Computed values

r²SCAN predicts that ordered GeS₀.₅Te₀.₅ (Cm) has a calculated widest DOS gap near the Fermi level EF of 0.470 eV and a calculated gap between the highest occupied and lowest unoccupied levels of 0.470 eV.
DFT-LDA gives the point defect Si_N (4-fold site) in HgTiN₂ (P3m1) (substituted fraction x = 1/18) a calculated widest DOS gap near the Fermi level EF of 0.558 eV and a calculated gap between the highest occupied and lowest unoccupied levels of 0.000 eV.
PBE0 predicts that a neutral Sb vacancy (site 3 of 4) in Bi2Sb4Se2Te7 (P1) (30-atom cell) (remark: doubtful) has a calculated widest DOS gap near the Fermi level EF of 0.748 eV and a net spin magnetization integrated over the cell of 1 μ_B.
HSE06@PBE predicts that the neutral point defect Te_Se (site 2 of 3) in WMoSe₃Te (P3m1) (24-atom supercell) has a calculated widest DOS gap near the Fermi level EF of 1.002 eV and a calculated gap between the highest occupied and lowest unoccupied levels of 1.002 eV.
HSE06@PBE gives ordered Ge₀.₇₅Si₀.₂₅O₂ (C2/m) a calculated widest DOS gap near the Fermi level EF of 4.291 eV and a calculated gap between the highest occupied and lowest unoccupied levels of 4.291 eV.
GGA-PBE gives a neutral S vacancy in wurtzite ZnS (P63mc) (36-atom cell) a calculated widest DOS gap near the Fermi level EF of 2.058 eV and a calculated gap between the highest occupied and lowest unoccupied levels of 2.058 eV. When undoped ZnS (2H, P63mc) is measured, the band gap is 3.91 eV (2 K, gap at Gamma).
r²SCAN gives the point defect P_Si (next to 4 Si) in ordered Ge₀.₂₅Si₀.₇₅ (P4̄m2) (substituted fraction x = 1/24) a calculated widest DOS gap near the Fermi level EF of 0.585 eV and a calculated gap between the highest occupied and lowest unoccupied levels of 0.000 eV.
PBE0 gives S substituting for I in Mg2Br3I (P3m1) (25% S) a calculated widest DOS gap near the Fermi level EF of 4.146 eV and a calculated gap between the highest occupied and lowest unoccupied levels of 0.000 eV.
r²SCAN+rVV10 gives the neutral point defect V_Zr in ordered Hf₀.₅Zr₀.₅O₂ (P2₁/c) (36-atom supercell) a calculated widest DOS gap near the Fermi level EF of 3.994 eV and a calculated gap between the highest occupied and lowest unoccupied levels of 0.000 eV.
HSE predicts that La₂O₃ (P3̄m1) (ε_biaxial = -1%, strain plane (0001)) has a calculated widest DOS gap near the Fermi level EF of 5.415 eV and a calculated gap between the highest occupied and lowest unoccupied levels of 5.415 eV. In the lab, unstrained La2O3 (P-3m1) shows a band gap of 5.5 eV.
vdW-DF2 predicts that the point defect Ta_Zr in ZrO₂ (P4₂/nmc) (25% Ta substitution) has a calculated widest DOS gap near the Fermi level EF of 3.722 eV and a calculated gap between the highest occupied and lowest unoccupied levels of 0.000 eV. In experiments on undoped ZrO2 (tetragonal, P42/nmc), the band gap is 5.8 eV.
HSE gives cubic SrTiO₃ a calculated widest DOS gap near the Fermi level EF of 3.331 eV and a calculated gap between the highest occupied and lowest unoccupied levels of 3.331 eV. As measured, it has a band gap of 3.3 eV (cubic perovskite, indirect, approximate).
GFN1-xTB (tight binding) predicts that ordered Ge₀.₆₂₅Si₀.₃₇₅ (P3m1) has a calculated widest DOS gap near the Fermi level EF of 0.224 eV and a calculated gap between the highest occupied and lowest unoccupied levels of 0.224 eV.
HSE06@PBE gives a neutral Ga-on-Al antisite in Ga3AlN4 (Cmm2) (under +1% of biaxial strain in the (110) plane, 32-atom cell) a calculated widest DOS gap near the Fermi level EF of 3.529 eV and a calculated gap between the highest occupied and lowest unoccupied levels of 3.529 eV. Measurements on Al0.25Ga0.75N (alloy) find an optical gap of 4.2 eV (film, nanostructure, 10 K, approximate absorption edge, waveguide layer in GaN quantum dot heterostructure, photoluminescence excitation).
B3LYP gives the point defect Zr_Hf in HfSnS₄ (P3̄m1) (substituted fraction x = 1/4) a calculated widest DOS gap near the Fermi level EF of 2.267 eV and a calculated gap between the highest occupied and lowest unoccupied levels of 2.267 eV.
r²SCAN gives Nb substituting for W in a sheet of WSe2 (14.3% Nb) (remark: doubtful: the moment doesn't fit the electron count, so bands are partly filled on this k-mesh) a calculated widest DOS gap near the Fermi level EF of 1.478 eV and a calculated gap between the highest occupied and lowest unoccupied levels of 0.000 eV.
PBE+D3 predicts that a neutral Te vacancy in wurtzite CdTe (P63mc) (36-atom cell) (remark: doubtful) has a calculated widest DOS gap near the Fermi level EF of 1.126 eV and a calculated gap between the highest occupied and lowest unoccupied levels of 1.126 eV. Measurements on CdTe (P63mc) find a band gap of 1.47 eV (film, UV-Vis absorption).
DFT-LDA predicts that GaAs (I4̄m2) (ε_biaxial = -3%, strain plane (001)) has a calculated widest DOS gap near the Fermi level EF of 0.266 eV and a calculated gap between the highest occupied and lowest unoccupied levels of 0.266 eV. As measured, unstrained GaAs (F-43m) has a band gap of 1.42 eV (300 K, bulk).
HSE06@PBE predicts that a neutral O vacancy (next to 3 Al and 1 Mg) in MgCdAl4O8 (F-43m) (28-atom cell) has a calculated widest DOS gap near the Fermi level EF of 2.763 eV and a calculated gap between the highest occupied and lowest unoccupied levels of 2.763 eV.
r²SCANh predicts that the neutral point defect P_As (next to 4 Al) in InAl₂As₂P (P3m1) (54-atom supercell) has a calculated widest DOS gap near the Fermi level EF of 2.383 eV and a calculated gap between the highest occupied and lowest unoccupied levels of 2.383 eV.
RPBE predicts that rhombohedral BiFeO₃ has a calculated widest DOS gap near the Fermi level EF of 1.147 eV and a calculated gap between the highest occupied and lowest unoccupied levels of 1.147 eV.
PBE0@PBE predicts that the point defect Pb_Sr in SrF₂ (I4/mmm) (doped at 1 in 8, biaxially strained by -2.25% in the (001) plane) has a calculated widest DOS gap near the Fermi level EF of 8.072 eV and a calculated gap between the highest occupied and lowest unoccupied levels of 8.072 eV.
HSE predicts that the point defect Hg_Cd (site 3 of 4) in Cd₆Se₅Te (R3) (substituted fraction x = 1/12) has a calculated widest DOS gap near the Fermi level EF of 1.462 eV and a calculated gap between the highest occupied and lowest unoccupied levels of 1.462 eV.
HSE06@PBE predicts that the point defect Hf_Si in ordered Ge₁.₅Si₁.₅N₄ (R3) (substituted fraction x = 1/6) has a calculated widest DOS gap near the Fermi level EF of 3.769 eV and a calculated gap between the highest occupied and lowest unoccupied levels of 3.769 eV.
HSEsol gives the neutral point defect V_W in K₂WO₄ (C2/m) (28-atom supercell) a calculated widest DOS gap near the Fermi level EF of 3.308 eV, a calculated gap between the highest occupied and lowest unoccupied levels of 3.308 eV, a net spin magnetization integrated over the cell of 6 μ_B and a largest local magnetic moment (spin contribution) of 1.461 μ_B.
GGA-PBEsol gives GeSi₂ (P3m1) a calculated widest DOS gap near the Fermi level EF of 0.348 eV and a calculated gap between the highest occupied and lowest unoccupied levels of 0.348 eV.
GGA-PBE gives BaSrTi₂O₆ (Cm) a calculated widest DOS gap near the Fermi level EF of 1.909 eV and a calculated gap between the highest occupied and lowest unoccupied levels of 1.909 eV. Experiment gives Ba0.5Sr0.5TiO3 (alloy, Pm-3m) an optical gap of 3.2 eV (film, spin-coated at 8000 rpm on Si(100), annealed 850 C, reflectance Tauc plot).
B3LYP predicts that ordered Sn₀.₁Si₀.₉ (R3m) (remark: doubtful) has a calculated widest DOS gap near the Fermi level EF of 1.081 eV and a calculated gap between the highest occupied and lowest unoccupied levels of 1.081 eV.
DFT-LDA predicts that Pb₄Zn₂SeTe₅ (Pm) has a calculated widest DOS gap near the Fermi level EF of 0.222 eV and a calculated gap between the highest occupied and lowest unoccupied levels of 0.222 eV.
r²SCAN+D3(BJ)-ATM predicts that the neutral point defect Ge_Ga (site 1 of 2) in MgGa₂GeN₄ (I4̄) (40-atom supercell) has a calculated widest DOS gap near the Fermi level EF of 2.373 eV and a calculated gap between the highest occupied and lowest unoccupied levels of 0.000 eV.
HSE06@PBE predicts that HfZrSi₂O₈ (I4̄m2) has a calculated widest DOS gap near the Fermi level EF of 6.961 eV and a calculated gap between the highest occupied and lowest unoccupied levels of 6.961 eV.
PW91 gives the point defect As_S in ordered GaSe₀.₅S₀.₅ (P6₃mc) (doped at 1 in 8, biaxially strained by -1.5% in the (0001) plane) (remark: doubtful: the moment doesn't fit the electron count, so bands are partly filled on this k-mesh) a calculated widest DOS gap near the Fermi level EF of 0.945 eV and a calculated gap between the highest occupied and lowest unoccupied levels of 0.000 eV.